First-principles data

HSE06 + SOC predicts that holes in NaCa2Si3O8(OH) [P-1] (remark: The holes are so heavy that they may hop rather than move in bands, which the calculation assumes) has a S at carrier concentration 1e+18 cm⁻³ and T = 900 K of 861 μV K⁻¹, a S at carrier concentration 1e+19 cm⁻³ and T = 900 K of 663 μV K⁻¹, a S at carrier concentration 1e+20 cm⁻³ and T = 900 K of 464 μV K⁻¹ and a S at carrier concentration 1e+21 cm⁻³ and T = 900 K of 265 μV K⁻¹.
r2SCAN gives V6RhIr [Pm-3] a real part of the dielectric function at 633 nm of -9.7 and an imaginary part of the relative permittivity at 633 nm of 42.
r2SCAN predicts that LaRhCuP2 [I-4m2] has a 11 component of the elastic stiffness tensor in Voigt notation of 217 GPa, a 12 component of the elastic stiffness tensor in Voigt notation of 81.9 GPa, a 13 component of the elastic stiffness tensor in Voigt notation of 91.5 GPa, a 33 component of the elastic stiffness tensor in Voigt notation of 165 GPa, a 44 component of the elastic stiffness tensor in Voigt notation of 84.6 GPa and a 66 component of the elastic stiffness tensor in Voigt notation of 51.5 GPa.
r2SCAN predicts that hexagonal TbCo3B2 (terbium cobalt boride) [P6/mmm, hexagonal] has a real part of the dielectric function at 633 nm of -0.12 and an imaginary part of the relative permittivity at 633 nm of 22.
HSE06 predicts that As on O's site in amorphous ZrO2 (mean over sites) (remark: this method failed its lab check; a learned potential made the glass) has a trap level Et − Ev (+/0) of 3.79 eV, a trap depth Ec − Et (+/0) of 1.42 eV, a trap level Et − Ev (0/-) of 3.26 eV, a trap depth Ec − Et (0/-) of 1.95 eV, a trap level Et − Ev (+/-) of 3.52 eV and a trap depth Ec − Et (+/-) of 1.68 eV.
r²SCAN+rVV10 gives C6H4BaN2O5 [P-1] a cell volume per atom of 11.3 Å^3/atom. In the lab, it shows a volume of 11.75 Å³/atom (295 K, diffraction).
r²SCAN + SOC gives conduction-band electrons in hexagonal YbAuBi intermetallic [P63mc, hexagonal] (remark: The undoped crystal's own electrons and holes change the coefficient by 10 μV/K or more up to 10²¹ per cm³ at 300 K, up to 10²¹ at 600 K and up to 10²¹ at 900 K, and the second set's often at heavier doping and lower temperature too. Those values hang on the overlap, and on giving electrons and holes the same relaxation time. r2SCAN can close a real gap) a S at carrier concentration 1e+18 cm⁻³ and T = 600 K of -105 μV K⁻¹, a S at carrier concentration 1e+19 cm⁻³ and T = 600 K of -105 μV K⁻¹, a S at carrier concentration 1e+20 cm⁻³ and T = 600 K of -104 μV K⁻¹ and a S at carrier concentration 1e+21 cm⁻³ and T = 600 K of -90 μV K⁻¹.
AM05 gives trigonal BaPb2Te3 (barium lead telluride) [P-3m1, trigonal] (+0.5% biaxial strain in the (0001) plane) a cell volume per atom of 36.8 Å^3/atom.